First-principles data

formula & space group & system & theory & remark & result & measured \\
\hline
Al$_2$InN$_3$ & I-4m2 & -3% biaxial strain parallel to (001) & GLLB-SC & doubtful & hole effective mass (harmonic mean over directions) 0.643 m0 & - \\
ClF$_6$NO$_2$ & Cmmm & - & r²SCAN+rVV10 & - & V/N 12.1 A^3/atom & - \\
Mg$_2$O$_4$Pd & Imma & - & Boltzmann equation in r²SCAN & - & orientation-averaged phonon thermal conductivity at 300 K from r²SCAN Boltzmann transport calculations 38.99 W/m·K & - \\
β-O$_2$Pb & - & - & r²SCAN & - & lattice parameter a 4.993 Å; lattice parameter c 3.413 Å; mass density 9.336 g/cc; ⟨d$_{NN}$⟩ 2.170 Å; mean Pb–neighbor distance (6 nearest neighbors) 2.178 Å & a = 4.94, c = 3.36 Å (rutile type), density = 9.375 g/cm³ (β, single crystal) \\
ordered HfS$_{0.5}$Se$_{1.5}$ & Pm & two-dimensional (2D) nanosheet, 3-layer-thick film & r²SCAN+D3(BJ) & - & cleavage energy 0.34 J/m^2 & - \\
AlB2-type B$_2$Sc & - & +1.6% (10-10) biaxial strain, out-of-plane dimension fixed & GGA-PBEsol & - & minimum optical phonon frequency ω$_{min}$ at the Γ point (imaginary modes negative) 403.7 cm^-1; electron-phonon interaction constant lambda 0.317; electron mean free path at 300 K 12.47 nm & - \\
PRu$_2$ & Pnma & - & r²SCAN & - & formation enthalpy -0.44 eV per atom & - \\
cubic antiperovskite Ca$_3$OSn & - & temperature: 300 & self-consistent phonons (a learned potential corrected by r²SCAN, on DFT's structure as the potential relaxed it when warm) & - & lowest static mode wavenumber in the superlattice at 300 K from SCPH using an r2SCAN-corrected machine-learned force field 59 cm^-1; SCPH static frequency of the lowest cell-doubling phonon at 300 K with an r2SCAN-corrected MLIP 74 cm^-1; lowest static optical phonon frequency at Γ (SCPH, r²SCAN-corrected potential, 300 K) 122 cm^-1; SCPH static frequency of the lowest Γ-point optical mode (if polar) at 300 K with an r2SCAN-corrected MLIP 122 cm^-1; vibrational anharmonicity σ at 300 K calculated by SCPH with an r2SCAN-corrected machine-learning force field 0.20; equilibrium volume at 300 K (SCPH, r2SCAN-corrected MLIP) 22.69 A^3/atom & volume = 22.59 Å³/atom (diffraction) \\
FeGaRu$_2$ & Fm-3m & - & r²SCAN & - & V/N 13.2 A^3/atom & - \\
Cu & Fm-3m & -0.75% biaxial strain parallel to (001) & GFN1-xTB (tight binding) & - & V/N 13.9 A^3/atom & unstrained Cu (Fm-3m): volume = 11.81 Å³/atom (diffraction) \\
ordered NiGe$_{0.25}$Si$_{0.75}$ & R3 & - & GGA-PBEsol & - & mass density 7.045 g/cc; ⟨d$_{NN}$⟩ 2.360 Å; lattice parameter a 6.363 Å; lattice parameter c 7.899 Å; ⟨d$_{NN}$⟩ (Ni site, 13-fold coordination) 2.588 Å & - \\
SeSiZr & P4/nmm & wavelength: 633, thickness: 10 & GGA-PBEsol & - & smallest principal plasma frequency ħω_p 1.55 eV; reflectance at 633 nm 45 %; −ε′/ε″ (633 nm) 0.00; L* 73; a* value 0.00; CIE b* -1 & - \\
Os & P63/mmc & -1.6% biaxial strain in the (0001) plane & optB86b-vdW & - & V/N 13.8 A^3/atom & unstrained Os (P63/mmc): volume = 13.98 Å³/atom (diffraction) \\
GdNdO$_3$ & P3m1 & - & a learned potential, quasi-harmonic to first order, on a structure that the potential relaxed and DFT didn't & - & α$_c$ (300 K, MLIP) 15.2 ×10⁻⁶ K⁻¹ & - \\
ordered K$_{0.8}$Na$_{0.2}$Cl(001) surface & I4/m & d$_{slab}$ = 6.1 Å & GGA-PBEsol & - & calculated E$_g$ (direct) 4.979 eV & - \\
N$_5$U$_3$ & R-3m & - & r²SCAN & - & largest atom-resolved magnetic moment 1.06 μ_B; magnetic polarization J 0.33 T; abs((N_↑ − N_↓)/(N_↑ + N_↓)) at E$_F$ 100 %; magnetic energy difference ΔE = E$_{other}$ − E$_{FM}$ (lowest-energy other order) 63 meV per magnetic atom & - \\
OTeU & P4/nmm & - & r²SCAN+rVV10 & - & bulk modulus B$_0$ 87 GPa & - \\
ordered KGa$_{0.5}$Al$_{0.5}$Te$_2$ & I-42m & - & G₀W₀@r²SCAN (with r²SCAN's spin-orbit coupling added) & - & calculated lowest direct G₀W₀ quasiparticle gap including SOC 3.14 eV; calculated minimum direct gap minus fundamental gap from G0W0 with spin-orbit coupling 0.48 eV & - \\
NaBa4Nb3O12 & R3m & - & r²SCAN & - & V/N 14.7 A^3/atom & - \\
zinc-blende TeZn & - & - & HSE & - & calculated minimum vertical gap between the valence and conduction bands 2.32 eV & band gap = 2.26 eV (cubic, 300 K) \\
F$_3$Ni & R-3 & - & r²SCAN+U & - & calculated minimum vertical gap between the valence and conduction bands 1.60 eV & - \\
AsNiSc & F-43m & - & GGA-PBEsol & - & mass density 6.22 g/cc & - \\
Cu2SSe & P3m1 & -3% biaxial strain in the (100) plane, other dimensions held & revPBE & - & near-Fermi-level density of states (DOS, window half-width ≈ 0.4 eV) 0.336 states/eV per atom & - \\
BaP$_2$Ru$_2$ & I4/mmm & - & GGA-PBE & - & mass density 6.64 g/cc; energy relative to competing phases -289 meV/atom; atomization energy per atom 5.43 eV per atom; D(E$_F$) 0.34 per eV per atom & - \\
ordered Cd$_{0.5}$Zn$_{0.5}$Se$_{0.5}$Te$_{0.5}$ & Pmm2 & Se-site As (AsSe), 1/8 substitution & GGA-PBE & doubtful & total spin magnetic moment of the cell 0.218 μ_B; largest on-site spin moment 0.029 μ_B & - \\
Al$_3$AsGa$_3$P$_5$ & Pmm2 & -0.5% axial strain in the [100] direction & GFN1-xTB (tight binding) & - & E$_{strain}$ 0.158 meV/atom; uniaxial stress (tension positive) -0.463 GPa & - \\
Bi$_2$Mn & I4/mcm & - & r²SCAN & - & formation enthalpy 0.09 eV per atom & - \\
AlB$_6$Sc$_2$ & P6/mmm & - & PBEsol, quasi-harmonic to first order & - & orientationally averaged linear TEC α at T = 300 K (GGA-PBEsol) 6.8 ×10⁻⁶ K⁻¹; average linear thermal expansion coefficient from 300 to 1000 K calculated with PBEsol 9.1 ×10⁻⁶ K⁻¹; GGA-PBEsol mean Grüneisen coefficient at 300 K 1.38; α$_V$ B$_T$ (300 K, PBEsol) 3.92 MPa/K & - \\
BaO$_3$Sb & Fm-3m & gap: HSE06, wavelength: 589, thickness: 500 & r²SCAN with independent particles and HSE06's gap & - & independent-particle electronic dielectric constant 5.58 & - \\
O$_6$SrTa$_2$ & Pnma & - & r²SCAN & - & mass density 7.64 g/cc; energy relative to competing phases -30 meV/atom; atomization energy per atom 7.16 eV per atom & - \\
Na$_2$PdTe$_2$ & C2/m & - & r²SCAN & - & V/N 28.1 A^3/atom & - \\
CHf$_6$Zr$_2$ & Fm-3m & - & r²SCAN & - & mass density 11.33 g/cc; atomization energy per atom 6.51 eV per atom; D(E$_F$) 0.99 per eV per atom & - \\